Computed values

Lu2Si2O7 (space group C2/m), temperature: 300
functional: Boltzmann equation in PET-MAD, on a structure that the potential relaxed and DFT didn't
mean lattice thermal conductivity at 300 K by the Boltzmann equation in a learned potential: 7.45 W/(m K)
lattice thermal conductivity in its best direction at 300 K by the Boltzmann equation in a learned potential: 9.19 W/(m K)
lattice thermal conductivity in its worst direction at 300 K by the Boltzmann equation in a learned potential: 5.86 W/(m K)
ratio of the best direction's lattice thermal conductivity to the worst's at 300 K by the Boltzmann equation in a learned potential: 1.57
mean lattice thermal conductivity with one isotope of each element at 300 K by the Boltzmann equation in a learned potential: 7.45 W/(m K)
mean width of the phonons, as a share of their frequency, at 300 K by the Boltzmann equation in a learned potential: 1.92 %
experiment: thermal conductivity 4.4 W/(m K) (295 K)

CuAl3As2Se2 (space group P-4m2), temperature: 300, grain: 20
functional: Boltzmann equation in PET-MAD, on a structure that the potential relaxed and DFT didn't
mean lattice thermal conductivity at 300 K by the Boltzmann equation in a learned potential: 10.16 W/(m K)
lattice thermal conductivity in its best direction at 300 K by the Boltzmann equation in a learned potential: 12.14 W/(m K)
lattice thermal conductivity in its worst direction at 300 K by the Boltzmann equation in a learned potential: 6.19 W/(m K)
ratio of the best direction's lattice thermal conductivity to the worst's at 300 K by the Boltzmann equation in a learned potential: 1.96
mean lattice thermal conductivity with one isotope of each element at 300 K by the Boltzmann equation in a learned potential: 10.29 W/(m K)
mean width of the phonons, as a share of their frequency, at 300 K by the Boltzmann equation in a learned potential: 1.08 %

Mg4Sn3O10 (space group P-1), temperature: 300
functional: Boltzmann equation in PET-MAD, on a structure that the potential relaxed and DFT didn't
mean lattice thermal conductivity at 300 K by the Boltzmann equation in a learned potential: 7.31 W/(m K)
lattice thermal conductivity in its best direction at 300 K by the Boltzmann equation in a learned potential: 8.02 W/(m K)
lattice thermal conductivity in its worst direction at 300 K by the Boltzmann equation in a learned potential: 6.64 W/(m K)
ratio of the best direction's lattice thermal conductivity to the worst's at 300 K by the Boltzmann equation in a learned potential: 1.21
mean lattice thermal conductivity with one isotope of each element at 300 K by the Boltzmann equation in a learned potential: 7.46 W/(m K)
mean width of the phonons, as a share of their frequency, at 300 K by the Boltzmann equation in a learned potential: 1.40 %